| Crystal | Symmetry | Case | measured | Method | Remark | Top optical phonon [cm-1] |
|---|---|---|---|---|---|---|
| wurtzite gallium nitride | - | biaxial ε∥ = +1%, (10-10) plane | unstrained GaN (P63mc): highest zone-centre phonon = 692 cm⁻¹ (300 K, inelastic x-ray scattering) | r2SCAN meta-GGA | without LO-TO splitting | 681 |
| SnCdK2S4 | I-4 | - | - | DFT (PBEsol) | without LO-TO splitting | 347 |
| Ni2BaP2 | I4/mmm | under biaxial strain of +3.6% in the (001) plane, other dimensions fixed | - | DFT (PBEsol) | without LO-TO splitting | 318 |
| 27H-silicon carbide | P3m1 | - | SiC (3-layer polytype, F-43m): highest zone-centre phonon = 795 cm⁻¹ (Raman) | r2SCAN meta-GGA | without LO-TO splitting | 971 |
| LaSe2 | Immm | +2.25% biaxial strain in the (010) plane, other dimensions held | - | DFT (PBEsol) | without LO-TO splitting | 280 |
| Ta2Pd3S8 | P-3m1 | - | - | PET-OMat-S+D3(BJ) (machine-learned potential) | without LO-TO splitting | 467 |
| Ni2Co5Mn | I4/mmm | - | - | DFT (PBEsol) | without LO-TO splitting | 309 |
| scheelite-type lutetium orthovanadate | I41/a | at p = 20 GPa | LuVO4 (I41/a) at ambient pressure: highest zone-centre phonon = 830 cm⁻¹ (Raman) | DFT (PBEsol) | without LO-TO splitting | 881 |
| Sr2Li3Al4Si | P-4m2 | - | - | DFT (PBEsol) | without LO-TO splitting | 403 |
| Ga4SbSe3 | I4/mmm | - | - | DFT (PBEsol) | without LO-TO splitting | 190 |
| cubic Laves phase Ni2La | - | - | - | HSE06 hybrid DFT | without LO-TO splitting | 221 |
| ordered Sr0.5Ca0.5O2 | C2/m | - | - | MACE-MPA-0 (machine-learned potential) | doubtful: it relaxed to a cell whose proportions differ from the given one's by over 8%; without LO-TO splitting | 835 |
| Cu2AgSbTe4 | I-42m | biaxial ε∥ = -1.5%, (110) plane | - | r2SCAN meta-GGA | without LO-TO splitting | 178 |
| ZrLu2N2 | R-3m | - | - | r²SCAN+D3(BJ) | without LO-TO splitting | 488 |
| Rh2TaB4 | Immm | +0.75% uniaxial strain parallel to [001] | - | DFT (PBEsol) | without LO-TO splitting | 743 |
| RuRb4O5 | C2 | - | - | r2SCAN meta-GGA | has imaginary modes; without LO-TO splitting | 758 |
| Al12CaSi4O27 | P-3 | - | - | r2SCAN meta-GGA | without LO-TO splitting | 985 |
| InHCl | I4/mmm | at p = 6 GPa | - | PET-OMAD-S (machine-learned potential) | without LO-TO splitting | 4008 |
| VKI3 | P63/mmc | - | - | B3LYP | not the ground state; without LO-TO splitting | 212 |
| Ga2Y2Sc3N7 | R3m | - | - | MACE-MPA-0 (machine-learned potential) | without LO-TO splitting | 602 |
| CsSbS6 | P21/c | - | - | r²SCAN+rVV10 | without LO-TO splitting | 487 |
| Sn3ZrS7Se | P3m1 | under +2.25% shear between [11-20] and [1-100] | - | r²SCAN+D3(BJ) | without LO-TO splitting | 357 |
| Al6MnBa | P4/mmm | - | - | r2SCAN meta-GGA | without LO-TO splitting | 340 |
| InTaF6 | R-3m | - | - | r2SCAN meta-GGA | without LO-TO splitting | 684 |
| Ta2CN | P4/mmm | - | - | r2SCAN meta-GGA | has imaginary modes; without LO-TO splitting | 569 |
| PtTiS2Se2 | P-3m1 | at p = 1.5 GPa | - | rVV10 | without LO-TO splitting | 325 |
| CuInHfS4 | Imma | - | - | r2SCAN meta-GGA | without LO-TO splitting | 369 |
| plutonium oxybromide (PuOBr) | P4/nmm | - | - | r2SCAN meta-GGA | without LO-TO splitting | 486 |
| CsPrC2O6 | P-1 | - | - | r2SCAN meta-GGA | without LO-TO splitting | 1592 |
| defect chalcopyrite cadmium gallium telluride | - | - | highest zone-centre phonon = 234 cm⁻¹ (Raman scattering) | r2SCAN meta-GGA | without LO-TO splitting | 212 |
| monoclinic germanium arsenide | C2/m | - | highest zone-centre phonon = 308 cm⁻¹ (single crystal, polarized Raman) | r²SCAN+rVV10 | without LO-TO splitting | 310 |
| CdZn3Te4 | P-4m2 | - | - | HSE12+SOC | without LO-TO splitting | 194 |